Calculated properties

We ran r2SCAN meta-GGA on Sr2Rh3Pt (space group R-3m) and found that its volume-specific absorption cross-section σ<sub>abs</sub>/V of a small sphere in H₂O (400–700 nm) is 22 μm²/μm³ and its volume-specific absorption cross-section σ<sub>abs</sub>/V of a small sphere in H₂O (700–1350 nm) is 3.5 μm²/μm³.
We ran HSE06 hybrid DFT on NaB(OH)<sub>4</sub> (sodium tetrahydroxyborate) (space group P2<sub>1</sub>2<sub>1</sub>2<sub>1</sub>) and found that its clamped-ion dielectric permittivity ε(∞) is 2.23, its refraction index is 1.49, its birefringence Δn is 0.026, its reflectance in the transparent region below the gap is 0.039 and its electronic polarizability volume is 5.64 Å³ per formula unit. Measurements on NaB(OH)4 (P-1) find a refractive index of 1.439 (at 589 nm, least principal value).
When Sc<sub>3</sub>Ge<sub>7</sub> (space group Cmmm) is calculated with r2SCAN meta-GGA, the a-axis plasma energy is 5.5 eV, the plasma energy ħω_p in the b direction is 3.2 eV and the Drude plasma energy ħω_p in the c direction is 4.9 eV.
When cubic ZnGa<sub>2</sub>O<sub>4</sub> (100)/tetragonal CdSnAs<sub>2</sub> (100) is calculated with r2SCAN+rVV10, the shortest interatomic distance across the interface is 2.17 Å.
We ran r2SCAN meta-GGA on TaMn (space group Pm-3m) and found that its electronic DOS at the Fermi energy is 0.22 per eV per atom.
We ran r2SCAN meta-GGA on CdCu4Ho (space group F-43m) and found that its atomic volume is 15.1 Å3/atom. When CdCu4Ho (F-43m) is measured, the volume is 15.75 Å³/atom (diffraction).
We ran r2SCAN+U+rVV10 on the (001) surface of RbCrI3 (space group C2/c) (ending in I over Cr, from the bulk band edges) and found that its E<sub>vac</sub> − E<sub>VBM</sub> is 5.87 eV.
When C<sub>14</sub>H<sub>10</sub>As<sub>4</sub> (space group P-1) is calculated with TASK, the CBM effective mass is 0.56 m₀.
We ran GW (G0W0 from PBEsol) on ordered Hg<sub>0.5</sub>Mg<sub>0.5</sub>S (space group R3m) and found that its calculated energy gap is 1.46 eV.
We ran GGA-PBEsol on Ag2SnGeTe4 (space group Fmm2) and found that its average DOS within approximately ±0.2 eV of the Fermi level is 0.124 states/eV per atom, its shear modulus (VRH average) is 12.21 GPa, its Young's modulus (Voigt–Reuss–Hill average) is 32.83 GPa, its ν (Hill average) is 0.345, its longitudinal sound velocity v<sub>l</sub> (polycrystalline) is 2.911 km/s and its speed of sound (shear waves, polycrystal) is 1.418 km/s.
We ran r2SCAN meta-GGA on Sc<sub>2</sub>CoNiGa<sub>4</sub> (space group Amm2) and found that its unscreened Drude plasma frequency ħω_p is 4.02 eV, its lowest bare plasma energy over all polarisations is 3.40 eV, its lowest plasmon energy ħω_pl is 15.17 eV, its plasmonic FOM (−Re ε/Im ε) at 633 nm is 0.04, its solar absorptance α<sub>s</sub> (opaque) is 45 % and its T<sub>vis</sub> of a 10 nm film is 25 %.
We ran r2SCAN meta-GGA on YRuRhB2 (space group I-4m2) and found that its calculated energy gap is 0.00 eV.
When CrHfN<sub>2</sub> (space group R-3m) is calculated with r2SCAN meta-GGA, the resistivity × MFP, worst axis is 12.7 ×10⁻¹⁶ Ω m² and the spin polarisation of the current is -87 %.
We ran HSE06 hybrid DFT on Li<sub>4</sub>ScSbO<sub>6</sub> (space group C2) and found that its calculated energy gap is 5.56 eV.
When the (10-10) surface plane of Ta<sub>2</sub>IrAl<sub>3</sub> (space group P6<sub>3</sub>/mmc) (8.9 Å film) is calculated with r2SCAN+D3(BJ)-ATM+SOC, the work function is 4.02 eV.
We ran r2SCAN meta-GGA on Y<sub>3</sub>Rh<sub>2</sub>Ag (space group P4/mmm) (on the lattice of Sc3Rh2Ag) and found that its average DOS within approximately ±0.2 eV of the Fermi level is 0.516 states/eV per atom, its orientationally averaged unscreened plasma frequency is 5.271 eV, its in-plane Drude plasma frequency is 5.557 eV, its c-axis Drude plasma frequency is 4.644 eV, its ⟨ρλ⟩ (orientational average) is 11.34 10⁻¹⁶ Ω m² and its basal-plane ρλ is 9.846 10⁻¹⁶ Ω m².
We ran PET-OMat-S+D3(BJ) (machine-learned potential) on hcp argon (at 2 GPa) and found that its lowest optical phonon frequency at Γ (imaginary shown as negative) is 49.23 1/cm.
When Tc<sub>2</sub>Al (space group I4/mmm) is calculated with r2SCAN meta-GGA, the unscreened Drude plasma frequency ħω_p is 4.95 eV, the lowest bare plasma energy over all polarisations is 4.37 eV, the lowest plasmon energy ħω_pl is 18.86 eV, the solar absorptance α<sub>s</sub> (opaque) is 45 %, the T<sub>vis</sub> of a 10 nm film is 14 % and the width of the hyperbolic frequency range is 0.00 eV.
When Re<sub>3</sub>Se<sub>4</sub>Te<sub>2</sub> (space group P-3m1) is calculated with vdW-DF2, the magnetic moment per atom is 0.34 Bohr magnetons per atom.
When ScHfZr (space group I4mm) is calculated with r2SCAN meta-GGA, the atomic volume is 23.5 Å3/atom.
We ran r2SCAN meta-GGA on NiPtCuZn (space group F-43m) and found that its unscreened Drude plasma frequency ħω_p is 5.40 eV, its lowest plasmon energy ħω_pl is 14.16 eV, its plasmonic FOM (−Re ε/Im ε) at 633 nm is 0.22, its solar absorptance α<sub>s</sub> (opaque) is 37 %, its T<sub>vis</sub> of a 10 nm film is 22 % and its average interband dielectric loss factor ε″ over the 800–2500 nm band is 34.
We ran r2SCAN+rVV10 on C12H12Cl2N2O4S (space group P-1) and found that its avg. Bader vol. (C) is 10.3 Å³, its avg. Bader vol. (H) is 4.2 Å³, its avg. Bader vol. (O) is 16.7 Å³, its avg. Bader vol. (N) is 13.0 Å³, its avg. Bader vol. (S) is 3.6 Å³ and its avg. Bader vol. (Cl) is 27.7 Å³.
We ran GGA-PBEsol on K<sub>2</sub>AlF<sub>5</sub> (potassium pentafluoroaluminate) (space group P4/mmm) and found that its lowest optical phonon frequency at Γ (imaginary shown as negative) is 83.72 1/cm, its mean electronic dielectric constant ε<sub>∞</sub> is 1.875, its long-wavelength index of refraction (isotropic average) is 1.369 and its Δn (n<sub>e</sub> − n<sub>o</sub>) is 0.026.
When Pt5InAl4 (space group P4/mmm) is calculated with DFT-LDA, the average DOS within approximately ±0.2 eV of the Fermi level is 0.300 states/eV per atom.